Task: estimate the GGA-PBEsol result for WMo (Cmm2, no. 35) (under biaxial strain of +2% in the (001) plane).
Answer: cell volume per atom 16 A^3/atom

Q: What does r²SCAN give for Ba3HoPu2O9 (P-3m1, no. 164)?
A: The cell volume per atom is 17 A^3/atom.

Q: What does HSE06 give for CdCr2SnO6 (R3, no. 146)?
A: The cell volume per atom is 11 A^3/atom.

Q: What does PET-OMat-S (machine-learned potential) give for V4ZnAlN2 (P-6m2, no. 187)?
A: The cell volume per atom is 12 A^3/atom.

Q: What does r2SCAN+rVV10 give for Rb2CrVS4 (C2/c)?
A: The cell volume per atom is 27 A^3/atom.

Task: estimate the r²SCAN result for V3W2Mo3 (Immm, no. 71).
Answer: cell volume per atom 15 A^3/atom

Task: estimate the PET-OMAD-S (machine-learned potential) result for Al2Ga2NAs3 (Cm, no. 8).
Answer: cell volume per atom 19 A^3/atom

Task: estimate the r²SCAN result for WC-type rhenium monocarbide.
Answer: cell volume per atom 10 A^3/atom

Task: estimate the r²SCAN result for ZnTeO3 (Pnma).
Answer: cell volume per atom 14 A^3/atom
Experiment gives ZnTeO3 (Pbca) a volume of 14.46 Å³/atom (diffraction).

Task: estimate the LDA result for RbKS5 (Cm, no. 8) (under 3 GPa).
Answer: cell volume per atom 23 A^3/atom

Task: estimate the WC result for CaTaNO2 (P4mm).
Answer: cell volume per atom 13 A^3/atom

Task: estimate the r²SCAN result for K3LiTh2O6 (C2/m, no. 12).
Answer: cell volume per atom 17 A^3/atom

Q: What does rev-vdW-DF2 give for HgCdSTe (R3m) (-2% biaxial strain in the (0001) plane)?
A: The cell volume per atom is 31 A^3/atom.

Q: What does r²SCAN give for ZrCo2Al5 (I4/mmm, no. 139)?
A: The cell volume per atom is 14 A^3/atom.

Task: estimate the r²SCAN result for CaZn5 (P6/mmm, no. 191).
Answer: cell volume per atom 17 A^3/atom

Task: estimate the HSE06 result for zinc dibromide (I41/acd, no. 142) (remark: it relaxed far from the starting structure).
Answer: cell volume per atom 36 A^3/atom
In the lab, ZnBr2 (I41/acd) shows a volume of 29.42 Å³/atom (diffraction).